Simulation summary

Formula & Space group & Case & measured & Functional & Remark & Result \\
\hline
La$_{2}$NiPtC & P4/mmm & - & - & r2SCAN meta-GGA & - & Fermi-level density of states g(E$_{F}$) in the presence of SOC 0.46 per eV per atom; E$_{coh}$ (SOC) 5.61 eV per atom \\
Sc$_{3}$As$_{2}$Te & I4/mmm & - & - & r2SCAN meta-GGA & metallic, and in good metals electrons carry most of the heat & electronic contribution to the thermal conductivity at 300 K (Wiedemann–Franz law) 34 W/m-K; Pugh's ductility index (B/G) 1.50; longitudinal sound velocity v$_{L}$ 5.50 km/s; speed of sound (transverse waves) 3.27 km/s; mean sound velocity v$_{m}$ 3.62 km/s; characteristic Debye temperature Θ 384 K; minimum lattice thermal conductivity 0.85 W/m-K \\
fluorite-type iron disilicide & - & +3.6% equibiaxial strain in (001), other strain components zero & - & WC & doubtful: differences from other cells or methods may come from unequal k-meshes, smearings or other settings & lowest Γ-point phonon frequency excluding acoustic modes (imaginary reported as negative) 255.3 cm^-1 \\
ScNiCuSi$_{2}$ & I$\bar{4}$m2 & - & - & r2SCAN meta-GGA & - & V$_{zz}$(Sc) 0.78 ×10²¹ V/m²; asymmetry parameter η of the Sc EFG tensor 0.00; abs(C$_{Q}$) for Sc 4.13 MHz; max. NQR freq. (Sc) 0.885 MHz; V$_{zz}$(Ni) 0.16 ×10²¹ V/m²; asymmetry parameter η of the Ni EFG tensor 0.00 \\
CaNi(SeO$_{4}$)$_{2}$ & R$\bar{3}$ & - & - & r2SCAN+U & - & average electron effective mass 0.50 m0 \\
sapphire (aluminum(III) oxide) & - & Ge-Hf pair ($\mathrm{Ge_{Al}}$–$\mathrm{Hf_{Al}}$) & - & PBE0 & some electrons of Ge_Al–Hf_Al(-4) may be the host's own; Ge_Al–Hf_Al(-4) may not be converged; the host may rearrange around Ge_Al–Hf_Al(-4) & (2-/4-) thermodynamic transition level above the valence band edge 8.47 eV \\
V$_{3}$Al & Fm$\bar{3}$m & - & a = 6.144 Å (D03 (pseudo-Heusler), synchrotron x-ray diffraction) & r2SCAN meta-GGA & - & unit cell dimension a 6.029 Å; mass density 5.450 g/cm3; ⟨d$_{NN}$⟩ 2.611 Å; smallest interatomic separation 2.611 Å \\
La$_{2}$Zn$_{3}$AlGe$_{4}$ & P$\bar{4}$m2 & - & - & r2SCAN meta-GGA & - & ε$_{1}$ at 633 nm -0.71; dielectric loss factor ε″ at 633 nm wavelength 28 \\
junitoite (CaZn$_{2}$Si$_{2}$O$_{7}$·H$_{2}$O) & - & neutral missing O atom, lattice site 4a (0 0 0.27), μ_O at the O-rich limit & - & r2SCAN meta-GGA & - & formation energy without structural relaxation 6.47 eV; ΔM$_{net}$ 0.0 Bohr magnetons \\
diiron trioxide & Pc & - & Fe2O3 (α, corundum, R-3c): ordered moment 5 μB (for Fe, approximate, neutron diffraction); Fe2O3 (γ): saturation magnetisation 0.524 T (298 K) & r2SCAN+U & - & largest site-resolved magnetic moment 3.95 Bohr magnetons; magnetization 0.53 T; energy gain of the FM state over the most stable alternative spin configuration -274 meV per magnetic atom \\
W$_{2}$Co$_{3}$Al & P4/mmm & same cell size and shape as Ti$_{2}$Co$_{3}$Al & - & PBEsol+SOC & - & electronic density of states near the Fermi level (within about 0.2 eV) 1.225 states/eV per atom; highest spin magnetic moment among all atomic sites 1.360 Bohr magnetons; largest single-atom μ$_{orb}$ (magnitude) 0.116 Bohr magnetons \\
CdBeSe$_{2}$ & Pna2$_{1}$ & Be-site Li, Δμ at the growth limit of lowest defect ΔH$_{f}$ & - & r2SCAN with HSE06 band edges & further charges may be stable & E$_{f}$(q = 0, E$_{F}$ = E$_{VBM}$) 0.96 eV; E$_{f}$(q = -1, E$_{F}$ = E$_{VBM}$) 1.44 eV \\
Ir(001) on MgO(001) (rock salt structure) & - & - & - & r2SCAN+rVV10 with HSE06 band edges & - & n-type barrier height 3.90 eV \\
a-Zr$_{28.3}$Ba$_{7.5}$O$_{64.2}$ & - & - & - & r2SCAN+rVV10 & a learned potential made the glass; this method failed its lab check; its conductivities tend to be low & 600 K thermal conductivity by the Allen-Feldman (AF) method 0.896 W/m-K \\
NbSeI & R3m & - & - & r2SCAN+rVV10 & - & Nb phonon band center 190 cm^-1; Se phonon band center 171 cm^-1; I phonon band center 102 cm^-1 \\
C$_{7}$H$_{11}$MnN$_{2}$O$_{4}$P & P2$_{1}$ & - & - & r2SCAN+rVV10 & - & average electron effective mass 14.00 m0 \\
CaLa$_{2}$TiO$_{6}$ & P2$_{1}$/c & - & - & r2SCAN meta-GGA & - & formation energy relative to the convex hull 6 meV per atom; E$_{coh}$ 6.75 eV per atom; mass density 5.65 g/cm3 \\
Sr$_{3}$Mg$_{7}$Ag$_{2}$ & R$\bar{3}$m & - & - & r2SCAN meta-GGA & - & number of 4d electrons per silver atom in filled states 9.9; band center ε_4d − E$_{F}$ of occupied Ag states -5.14 eV \\
Ag$_{2}$ZnSiO$_{4}$ & Pc & - & volume 12.98 Å³/atom (diffraction) & r2SCANh & - & atomic volume 12.9 Å³ per atom \\
HgBe$_{2}$S$_{2}$Se & R3m & - & - & r2SCAN meta-GGA & - & lowest Γ-point phonon frequency excluding acoustic modes (imaginary reported as negative) 37.57 cm^-1 \\
Hf$_{2}$AuAg & Pmma & - & - & r2SCAN meta-GGA & - & E$_{f}$ -0.37 eV per atom \\
NbRu3 & P63/mmc & - & - & r2SCAN meta-GGA & - & modulus of elasticity in shear 92.4 GPa; Young's modulus 250 GPa; ν 0.35; mass density 11.3 g/cm3; hydrostatic bulk modulus 286 GPa; elastic anisotropy index Aᵁ 0.43 \\
HgGa$_{4}$Bi$_{4}$Te & R3m & same cell size and shape as HgGa$_{4}$Sb$_{4}$Te & - & PET-OMat-S (machine-learned potential) & - & lowest Γ-point phonon frequency excluding acoustic modes (imaginary reported as negative) 11.66 cm^-1 \\
Ge$_{3}$As$_{2}$Sb & C2/m & ε$_{biax}$ = -1.5% in the (001) plane & - & HSE06+D3 & - & calculated min. direct gap 0.560 eV; strain-induced change in total energy 3.815 meV per atom; average in-plane stress (tensile positive) -1.516 GPa \\